Simulation summary

Formula & Symmetry & experiment & Functional & Result \\
\hline
EuZrSiO$_5$ & C2/c & - & r2SCAN & volumetric mass density 5.44 g/cc; energy above the convex hull of competing phases 4 meV/atom; cohesive energy per atom 6.74 eV per atom \\
dolomite-type SrSn(BO3)2 & R-3 & - & r2SCAN & net magnetic moment μ 0.0 μB/atom \\
HgBeF$_4$ & Fddd & - & r²SCAN+rVV10 & ΔE$_f$ -2.6 eV per atom \\
rock-salt lead monoselenide & Fm$\bar{3}$m & smallest direct gap = 0.29 eV (rocksalt, 300 K, direct) & GW (G0W0 from PBEsol) & calculated minimum direct band gap 0.588 eV \\
chalcopyrite BeCN$_2$ & - & - & an optimally tuned hybrid & calculated E$_{gap}$ 6.0 eV \\
NaAu2 & P6/mmm & NaAu2 (Fd-3m): volume = 20.16 Å³/atom (diffraction) & PET-MAD-S 1.6 (machine-learned potential) & volume 19 Å³/atom \\
uranium difluoride dioxide & R$\bar{3}$m & density = 6.37 g/cm³ & r²SCAN+rVV10 & volumetric mass density 6.68 g/cc; energy above the convex hull of competing phases -97 meV/atom; cohesive energy per atom 6.16 eV per atom \\
Y$_3$H$_4$Cl$_2$ & P$\bar{3}$m1 & - & PBE & volumetric mass density 3.58 g/cc; energy above the convex hull of competing phases -2 meV/atom; cohesive energy per atom 3.94 eV per atom; total DOS at the Fermi energy 0.17 per eV per atom \\
MgMnAl$_2$O$_6$ & R3 & - & r2SCAN & B$_0$ 226 GPa \\
LiNiH$_3$ & Pm$\bar{3}$m & - & PBEsol & ρ(300 K) for 8 nm × 8 nm wire 9.6 μΩ·cm \\
MnGeTeO$_6$ & P4$_2$nm & - & r2SCAN & net magnetic moment μ 0.0 μB/atom \\
KAg3S2 & P-3m1 & - & HSEsol & volume 27 Å³/atom \\